1. CaNd3Sc4Te8 in P-3m1, #164: r2SCAN, for the best-conducting or the mean polarisation (remark: above a zero of ε1 at 1.85 eV that is too damped to count) first plasmon energy Ep (best-conducting or mean polarisation) 15.43 eV
2. MgCuSi2As4 in I-4: r2SCAN meta-GGA average partial charge on magnesium by Bader partitioning 1.59 e, average partial charge on copper by Bader partitioning 0.28 e, average partial charge on silicon by Bader partitioning 1.21 e, average partial charge on arsenic by Bader partitioning -1.07 e
3. BaAu(SeO3)2 in C2/c, #15: r2SCAN shifted to the HSE06 gap principal refractive index at 589 nm (20° from a) 1.77, n (λ = 589 nm, E at 22° to c) 1.98, n (E ∥ b, λ = 589 nm) 2.75
4. NpGe2F8 in C2/m, #12: r2SCAN+rVV10 formation energy -2.96 eV atom⁻¹
5. cubic SrTiO3 in Pm-3m: r2SCAN meta-GGA average partial charge on strontium by Bader partitioning 1.63 e, average partial charge on titanium by Bader partitioning 2.34 e, average partial charge on oxygen by Bader partitioning -1.32 e
6. Gd4CoAt5 in P-1, #2: HSE06 hybrid DFT calculated electronic band gap 0.27 eV
7. perovskite TlCrO3: r2SCAN+U Néel temperature TN 59 K, mean-field transition temperature TMF 78 K, θCW -90 K, width of the magnon spectrum 16 meV, speed of the fastest magnons 6.1 km/s, slowest spin-wave velocity vsw 4.1 km/s; vs experimental value: Néel temperature 89 K (by magnetic susceptibility and heat capacity)
8. C16H11NO2 in P-1, #2: r2SCAN+rVV10 m*_DOS (electrons) 3.1 m_e, effective density of states at the conduction band edge at room temperature 1.4e+20 cm^-3, energy of the next conduction band above the lowest one 0.20 eV, hole effective mass 3.8 m_e, density-of-states mass md* for holes 3.8 m_e, effective DOS Nv (T = 300 K) 1.8e+20 cm^-3
9. Fe5Si(01-12) surface in P-3m1, #164: r2SCAN meta-GGA work function 4.75 eV
10. Bi3PdO7 in C222_1, #20: r2SCAN meta-GGA 6s orbital population per Bi atom (occupied states) 1.7, occupied Bi 6s band centre relative to EF -8.96 eV, 6p orbital population per Bi atom (occupied states) 1.2, occupied Bi 6p band centre relative to EF -4.54 eV, 4d orbital population per Pd atom (occupied states) 7.9, occupied Pd 4d band centre relative to EF -4.32 eV
11. buckhornite (Pb2BiAuTe2S3): r2SCAN+rVV10 unscreened free-carrier plasma energy ħω_p 2.23 eV, minimum unscreened plasma energy over polarizations 0.13 eV, lowest plasmon energy 0.58 eV, interband threshold energy Eib 0.74 eV, extent of the optically clear region above the plasmon energy 0.16 eV, opaque-surface solar absorptance α_sol 58 %
12. SrGaGeH in P3m1, #156: r2SCAN meta-GGA vibrational free energy at 50 K 65 meV per atom, vibrational free energy at 100 K 62 meV per atom, vibrational free energy at 200 K 45 meV per atom, vibrational free energy at 298 K 20 meV per atom, vibrational free energy at 600 K -94 meV per atom, vibrational free energy at 1000 K -299 meV per atom
13. Cs2LiRuBr6 in P-3m1, #164: r2SCAN+rVV10 magnetic moment 0.00 μB/atom
14. PdInGa in Pnma, #62: r2SCAN meta-GGA 4d orbital population per Pd atom (occupied states) 9.3, occupied Pd 4d band centre relative to EF -3.84 eV, 5s orbital population per In atom (occupied states) 1.1, occupied In 5s band centre relative to EF -5.64 eV, 5p orbital population per In atom (occupied states) 1.8, occupied In 5p band centre relative to EF -3.98 eV
15. Na4ZnSb2 in R-3m: r2SCAN meta-GGA hole effective mass (harmonic mean over directions) 0.619 m_e
16. AgAu6 in R-3, #148: r2SCAN meta-GGA absorption cross section per particle volume (C_abs/V) for a small sphere immersed in water, 400 to 700 nm 36 μm²/μm³, absorption cross section per particle volume (C_abs/V) for a small sphere immersed in water, 700 to 1350 nm 0.73 μm²/μm³
17. Ho(TeO3)Cl in Pnma, at 600 K: r2SCAN meta-GGA frequency at 50% cumulative lattice thermal conductivity for 100 nm grains 43 cm⁻¹, frequency at 90% cumulative lattice thermal conductivity for 100 nm grains 236 cm⁻¹
18. W6RuPt in Pm-3, #200: r2SCAN meta-GGA magnetic moment 0.00 μB/atom
19. MnCoPdGa in F-43m, #216: r2SCAN+SOC magnetization due to electron spin 1.13 T
20. Sn4AsTeSe2 in P2/m, #10: r2SCAN+rVV10 bulk modulus B 57 GPa
21. cubic FeCo(110) deposited on orthorhombic LaLuO3(100): r2SCAN+rVV10 (remark: this method failed a lab check: work of separation) work of separation per unit area 1.67 J m⁻²
22. KPrO2 in R-3m, #166: r2SCAN meta-GGA K-site Vzz -2.35 ×10²¹ V/m², (Vxx − Vyy)/Vzz at the K site 0.00, abs(CQ) for K 3.43 MHz, highest nuclear quadrupole resonance frequency of potassium 1.72 MHz, O-site Vzz 0.67 ×10²¹ V/m², (Vxx − Vyy)/Vzz at the O site 0.00
23. Hf3TaRu2 in P4/mmm, #123: r2SCAN meta-GGA formation energy -0.53 eV atom⁻¹
24. m-HfO2, S_O–W_Hf complex: HSE06 hybrid DFT (remark: S_O–W_Hf(+8) may not be converged; S_O–W_Hf(+6) may not be converged; the host may rearrange around S_O–W_Hf(+6); the host may rearrange around S_O–W_Hf(+8); a level of S_O–W_Hf may be missing) (+6/+8) level relative to the valence band maximum 0.66 eV, (+6/+8) level's depth below the conduction band minimum 5.03 eV
25. Y0.875Ca0.125TiO3 in Pnma, #62, random substitutional alloy: r2SCAN+U site-averaged size of the atomic-sphere spin moment on titanium 0.60 μ_B
26. LuCr2Ga4(1 1 0) surface in I4/mmm, #139: DFT (PBEsol) surface energy σ 1.57 J m⁻²
27. ZrSnO4 in P2/c, temperature: 300, grain: 20: r2SCAN meta-GGA max. principal κL (300 K, BTE, r2SCAN) 13.79 W/(m·K), r2SCAN-BTE orientationally averaged lattice thermal conductivity at room temperature in the isotopically pure limit 12.66 W/(m·K), Γ_4ph/Γ_total of heat-carrying phonons at room temperature (r2SCAN, BTE) 2.7 %, Λ at κ_cum/κL = 0.5 (r2SCAN phonon BTE, 300 K) 48.2 nm, κph,a (300 K, r2SCAN BTE) 13.68 W/(m·K), phonon thermal conductivity along b at room temperature from r²SCAN Boltzmann transport calculations 10.16 W/(m·K)
28. Sr8Pd5Au in I-4, #82, Ag_Pd (site 1 of 2), 10% Ag substitution: TASK D(E) averaged from about 0.4 eV below to about 0.4 eV above EF 0.471 states/eV per atom
29. Ti4Ta2C5 in C2/m, #12: r2SCAN+DMFT at 600 K with a fixed double counting, paramagnetic DMFT bandgap Eg in the PM phase 0.0 eV, DFT+DMFT mass enhancement factor 1.08, DMFT Sommerfeld coefficient Cel/T per formula unit 8.3 mJ/(mol K²), largest DMFT instantaneous on-site magnetic moment (z component) 1.51 μ_B, DMFT long-time local moment along one axis in the paramagnetic state, maximum over sites 0.04 μ_B
30. Fm-3m Ir(100) on Cmcm ZrSi2(010), fit 2: r2SCAN+rVV10 work of separation per unit area 6.23 J m⁻², minimum interfacial distance 2.42 angstrom, contact potential difference Φ(Ir) − Φ(ZrSi2) 1.59 eV
31. cubic YZn(110) deposited on tetragonal CdZnTe2(112) [zincblende (110)]: r2SCAN+rVV10 minimum interfacial distance 2.57 angstrom, interfacial dipole -0.58 eV
32. OsFeNi4 in Pmmm: MACE-MPA-0 (machine-learned potential) formation energy 0.02 eV atom⁻¹